Simulation summary

We ran r2SCAN on CaAu4Si2 in Cmmm and found that its volume per atom is 18.6 A^3/atom.
We ran r2SCAN on Ta2Ru6C in Fm-3m and found that its number of 5d electrons per tantalum atom in filled states is 3.7, its Ta 5d-band center vs. E<sub>F</sub> (occupied states) is -2.83 eV, its number of 4d electrons per ruthenium atom in filled states is 7.1, its Ru 4d-band center vs. E<sub>F</sub> (occupied states) is -2.75 eV, its number of 2p electrons per carbon atom in filled states is 3.1 and its C 2p-band center vs. E<sub>F</sub> (occupied states) is -6.07 eV.
We ran r2SCAN on monoclinic B1 Ba1 F3 O1 in P2<sub>1</sub>/c, monoclinic and found that its formation energy per atom is -3.57 eV per atom.
When monoclinic Ge1 Ni4 V1 in C2/m, monoclinic is calculated with r2SCAN, the G is 74.6 GPa, the Young's modulus of elasticity is 201 GPa, the lateral contraction ratio ν is 0.35, the density is 8.83 g/cm^3, the bulk modulus (K) is 219 GPa and the universal anisotropy factor A<sub>U</sub> is 1.8.
We ran r2SCAN on GaTi5S8 in C2/m and found that its Fermi-level DOS projected onto Ga 4s orbitals (per eV per Ga atom) is 0.016, its Fermi-level DOS projected onto Ga 4p orbitals (per eV per Ga atom) is 0.18, its Fermi-level DOS projected onto Ti 3d orbitals (per eV per Ti atom) is 0.98 and its Fermi-level DOS projected onto S 3p orbitals (per eV per S atom) is 0.074.
When hexagonal Co3 Mn1 O8 in P6<sub>3</sub>mc, hexagonal is calculated with r2SCAN+U, the B/G is 1.78, the longitudinal sound velocity v<sub>L</sub> is 7.33 km/s, the shear-wave speed c<sub>s</sub> is 4.15 km/s, the average elastic wave velocity v<sub>m</sub> is 4.62 km/s, the θ<sub>D</sub> is 648 K and the minimal lattice thermal conductivity (k<sub>min</sub>) is 1.9 W/(m K).
We ran PBE0 on cubic Cs1 Fr1 I6 K1 La1 in F-43m, cubic and found that its calculated band gap is 5.18 eV.
When Sr2EuCu2GaO7 in Ima2 is calculated with r2SCAN, the G is 62.2 GPa, the Young's modulus of elasticity is 160 GPa, the lateral contraction ratio ν is 0.29, the density is 6.21 g/cm^3, the bulk modulus (K) is 124 GPa and the universal anisotropy factor A<sub>U</sub> is 0.15.
We ran r2SCAN+U on monoclinic Cr3 Cu1 O8 in C2/m, monoclinic and found that its density is 4.10 g/cm^3.
When γ-Si3N4 in Fd-3m (-1.5% biaxial strain in the (111) plane) is calculated with PBEsol, the volume per atom is 8.1 A^3/atom. As measured, unstrained Si3N4 (P63/m) has a volume of 10.39 Å³/atom (200 K, diffraction).
When Zr(0001) (P6<sub>3</sub>/mmc) on top of Ho(0001) (P6<sub>3</sub>/mmc) is calculated with r2SCAN+rVV10, the W<sub>sep</sub> is 2.91 J/m2, the minimum interfacial distance is 3.02 Å and the work function difference (film minus the substrate) is 1.06 eV.
We ran HSE06 on monoclinic Na3 Pa2 Sc1 Te6 in C2/m, monoclinic and found that its calculated band gap is 0.00 eV.
When orthorhombic LiAlSiO<sub>4</sub>·H<sub>2</sub>O in Pna2<sub>1</sub>, orthorhombic is calculated with r2SCAN, the highest phonon frequency ω<sub>max</sub> is 3691 cm⁻¹, the zone-center wavenumber ν<sub>LO</sub> of the highest longitudinal mode is 3691 cm⁻¹, the mean vibrational frequency is 730 cm⁻¹, the first-moment Debye temperature is 1400 K, the largest gap in the phonon spectrum is 1965 cm⁻¹ and the vibrational energy at 0 K is 135.7 meV atom⁻¹.
When Sr4Y2Cu4Fe2O15 in Fmmm is calculated with r2SCAN, the T<sub>CW</sub> is -465 K.
We ran r2SCAN on cubic N8 Ti7 Zr1(1 1 0) in Fm-3m, cubic (top layer a half layer of Ti<sub>4</sub>N<sub>4</sub>, then ZrTi<sub>3</sub>N<sub>4</sub>) and found that its specific surface energy is 2.92 J/m2.
We ran MEAM (force field) on rhombohedral Fe3 Mn1 in R-3m, rhombohedral (under uniaxial strain of -1.2% in the [0001] direction) and found that its volume per atom is 11.8 A^3/atom.